crystal & symmetry & system & theory & result & observed \\
\hline
Hf4Si3GeS4 & #121 & - & GGA-PBEsol & mean coefficient of linear thermal expansion at room temperature 8.011 ×10⁻⁶ K⁻¹; thermodynamic Grüneisen parameter γth at room temperature 1.551; constant-pressure heat capacity at room temperature 269.6 J/(mol K); entropy at 298.15 K 312.0 J/(mol K) & - \\
GaScIn2N4 & #166 & - & PET-OMAD-S (machine-learned potential) & lowest zone-center optical phonon frequency (negative if imaginary) 88.83 cm-1; mean coefficient of linear thermal expansion at room temperature 12.12 ×10⁻⁶ K⁻¹; linear thermal expansivity normal to the c-axis at room temperature 10.13 ×10⁻⁶ K⁻¹; CTE ∥ c at room temperature 16.09 ×10⁻⁶ K⁻¹; thermodynamic Grüneisen parameter γth at room temperature 2.266; constant-pressure heat capacity at room temperature 168.96 J/(mol K) & - \\
PdPtP4 & #14 & - & PBEsol, harmonic, at constant volume & harmonic lattice specific heat at 298 K computed with the PBEsol functional 124.8 J/(mol K) & - \\
Heusler ScPd2In & #225 & - & GGA-PBEsol & lowest zone-center optical phonon frequency (negative if imaginary) 96.87 cm-1; mean coefficient of linear thermal expansion at room temperature 13.41 ×10⁻⁶ K⁻¹; thermodynamic Grüneisen parameter γth at room temperature 2.327; constant-pressure heat capacity at room temperature 100.12 J/(mol K); entropy at 298.15 K 158.00 J/(mol K) & - \\
SrHgSeS & #8 & element: Sr & r²SCAN, harmonic & upper-to-lower edge frequency ratio of the lowest phonon band gap (r2SCAN, 1 if no gap) 1.06; phonon zero-point energy computed with the r2SCAN functional 24.0 meV per atom; vib. entropy (298 K, r2SCAN) 176.0 J/(mol K); r²SCAN-calculated harmonic lattice heat capacity Cv at 298 K 95.2 J/(mol K); centroid of the Sr-projected phonon DOS calculated with r2SCAN 110 cm-1 & - \\
CsLaMgTe3 & #63 & element: Cs & a learned potential, harmonic, on a structure that the potential relaxed and DFT didn't & upper-to-lower edge frequency ratio of the lowest phonon band gap (machine-learning potential, 1 if no gap) 1.34; zero-point energy from a machine-learned potential 20.1 meV per atom; harmonic lattice entropy at 298 K from ML force field phonons 280.8 J/(mol K); centroid of the Cs partial VDOS from a machine-learned force field (MLFF) 50 cm-1 & - \\
NaCl-type RbBr & - & at 1.5 GPa & PET-OMAD-S (machine-learned potential) & mean coefficient of linear thermal expansion at room temperature 27.19 ×10⁻⁶ K⁻¹; thermodynamic Grüneisen parameter γth at room temperature 1.543; constant-pressure heat capacity at room temperature 51.08 J/(mol K); entropy at 298.15 K 102.18 J/(mol K) & RbBr (Fm-3m) at ambient pressure: heat capacity 52.84 J/(mol K) (298 K), standard entropy 110 J/(mol K) (298.15 K, evaluated compilation); RbBr (NaCl structure, Fm-3m) at ambient pressure: linear thermal expansion coefficient 37.43 10⁻⁶/K (298 K, X-ray camera), Grüneisen parameter 1.46 (high-temperature limit) \\
zinc blende BeSe & - & at 12 GPa & PET-OMAD-S (machine-learned potential) & mean coefficient of linear thermal expansion at room temperature 3.820 ×10⁻⁶ K⁻¹; thermodynamic Grüneisen parameter γth at room temperature 0.693; constant-pressure heat capacity at room temperature 36.76 J/(mol K); entropy at 298.15 K 40.18 J/(mol K) & - \\